Calculated properties

Task: estimate the r²SCAN result for NbTaSc₂Ge₂ [#115] (remark: metallic, and in good metals electrons carry most of the heat).
Answer: ratio of bulk to shear moduli (K/G) 2.48, longitudinal wave speed cL 5.06 km/s, speed of sound (transverse waves) 2.59 km/s, average sound velocity 2.90 km/s, Debye temp. 324 K and amorphous limit of the lattice thermal conductivity 0.80 W/(m·K)

Q: What does DFT-LDA give for ordered AlW₀.₅Mo₀.₅ [#99]?
A: The cell volume per atom is 14.8 Å³ per atom.

Q: What does HSE give for SbH [C2/m]?
A: The computed minimum direct band gap is 2.36 eV, the computed energy gap including spin-orbit interaction is 1.45 eV and the computed minimum direct band gap with spin-orbit coupling is 1.97 eV.

Task: estimate the r2SCAN+rVV10 result for C10H8HgI2N2S2 [C2/c].
Answer: distance to the convex hull 251 meV per atom, crystal binding energy relative to isolated atoms 4.61 eV/atom, D_calc 2.92 g/cc and formation enthalpy with spin-orbit coupling -0.007 eV/atom

Q: What does r²SCAN give for V₃GeC [#63]?
A: The maximum phonon frequency is 724 cm⁻¹, the DOS-weighted average phonon frequency ωav is 317 cm⁻¹, the ΘD from the first moment of the phonon DOS is 608 K, the largest frequency gap in the phonon band structure is 226 cm⁻¹, the zero-point energy is 58.9 meV per atom and the cv at 298 K is 0.425 J g⁻¹ K⁻¹.

Task: estimate the r2SCAN+SOC result for CB electrons in TaZnO₃ [#2].
Answer: S at carrier concentration 1e+18 cm⁻³ and T = 900 K -674 μV K⁻¹, S at carrier concentration 1e+19 cm⁻³ and T = 900 K -476 μV K⁻¹, S at carrier concentration 1e+20 cm⁻³ and T = 900 K -285 μV K⁻¹ and S at carrier concentration 1e+21 cm⁻³ and T = 900 K -125 μV K⁻¹

Q: What does r²SCAN give for RePO₅ [#15]?
A: The single-crystal elastic constant C44 is 61.1 GPa, the single-crystal elastic constant C55 is 39.3 GPa, the single-crystal elastic constant C66 is 39.4 GPa, the single-crystal elastic constant C15 is 2.1 GPa, the single-crystal elastic constant C25 is -1.6 GPa and the single-crystal elastic constant C35 is -1.2 GPa.

Q: What does HSE give for ZnLuLi [#189]?
A: The frequency of the lowest Γ-point optical mode (negative values denote imaginary frequencies) is 80.89 cm⁻¹.

Q: What does rev-vdW-DF2 give for AsSe [#63]?
A: The ΔEf is 0.08 eV/atom.
As measured, As4Se4 (monoclinic, P21/c) has a formation enthalpy of -154 kJ/mol (298.15 K).

Q: What does r²SCAN give for Y6Ge2SbS3 [C2/m]?
A: The ΔEf is -1.73 eV/atom.

Q: What does HSE give for a F-on-O substitution in orthorhombic BaGeO₃ (at (0.24, 0.1, 0.59), Wyckoff 4a)?
A: The (+1/-1) CTL above the VBM is 3.76 eV and the (+1/-1) CTL below the CBM is 1.73 eV.

Q: What does r²SCAN give for Ga₄Pd₃IrLa₂ [#115]?
A: The computed band-gap energy is 0.00 eV.

Task: estimate the r2SCAN+rVV10 result for NpK₂S₃ [#12].
Answer: occupation n_3p per K atom 6.0, K 3p-band center vs. VBM (occupied states) -13.05 eV, occupation n_6d per Np atom 2.3, occupation n_5f per Np atom 3.9, Np 5f-band center vs. VBM (occupied states) -0.69 eV and occupation n_3p per S atom 4.8

Task: estimate the HSE result for VLiNa₂F₆ [#14].
Answer: maximum absolute local magnetic moment on V (atomic-sphere integration) 1.54 Bohr magnetons

Task: estimate the r²SCAN result for SnRuMnTa [#216].
Answer: Bader partial charge averaged over Ta sites 1.13 e, Bader partial charge averaged over Mn sites -0.18 e, Bader partial charge averaged over Ru sites -1.18 e and Bader partial charge averaged over Sn sites 0.23 e

Q: What does r²SCAN give for the Al₂Se₃O₉ (10-11) surface [#176] (top layer half a layer of O, then Se)?
A: The outward displacement of the outermost O atoms relative to the slab centre is 0.05 Å.

Q: What does r2SCAN+rVV10 with HSE06 band edges give for an interstitial H atom in AlSr₃Sb₃ [#64]?
A: The (+1/-1) CTL above the VBM is 0.66 eV and the (+1/-1) CTL below the CBM is 0.36 eV.

Q: What does HSE06+SOC give for HfLa₂N₂Se₂ [#139]?
A: The σ/τ at zero doping and T = 900 K is 0.00034 ×10¹⁸ per Ω m s.

Q: What does r²SCAN give for the 119Sn Mössbauer parameters of Sn₄AuPd₂ [#12]?
A: The mean IS (vs. CaSnO₃ or SnO₂) is 2.19 mm/s.

Task: estimate the r²SCAN result for La3Ag [P4/mmm].
Answer: nearest-neighbour bond length d(La–Ag) 3.29 Å and nearest-neighbour spacing d(La–La) 3.71 Å

Q: What does r²SCAN give for L12 Ni₃Ge [#221] (evaluated at temperature T = 600 K)?
A: The median heat-carrier MFP is 4.3 nm, the median vg of heat-carrying phonons is 2.5 km/s and the median phonon lifetime (heat-carrying modes) is 1.6 ps.

Task: estimate the r2SCAN+SOC result for Ni5Ir [P4/mmm].
Answer: total spin magnetisation (μ₀M_spin) 0.73 T

Task: estimate the r²SCAN result for LaCO [C2/m].
Answer: ΔEf -2.13 eV/atom
Experimentally, it has a formation enthalpy of -1339 kJ/mol for La2O2C2 (CO equilibrium pressure over La2O3 + C).

Task: estimate the BLYP result for alpha-Sc.
Answer: cell volume per atom 25.0 Å³ per atom
Measurements on Sc (P63/mmc) find a volume of 25.00 Å³/atom (diffraction).